{"formula": "Ag2NiO2", "sg": "C2/m", "xc": "PBEsol+DMFT at 600 K, paramagnetic", "DMFT mass renormalization": 3.46, "DMFT Sommerfeld coefficient per mole of formula units [mJ/(mol K²)]": 36.5, "largest unscreened (instantaneous) local moment along one axis within DMFT [μB]": 1.53, "largest long-time local moment (z component, paramagnetic DMFT) [μB]": 1.13, "charge gap of the paramagnetic DMFT solution [eV]": 0.0, "experiment": "Sommerfeld coefficient 18.8 mJ/(mol K²) (below 11 K, by heat-relaxation calorimetry, on a powder), band gap 0 eV (a metal, no gap)"}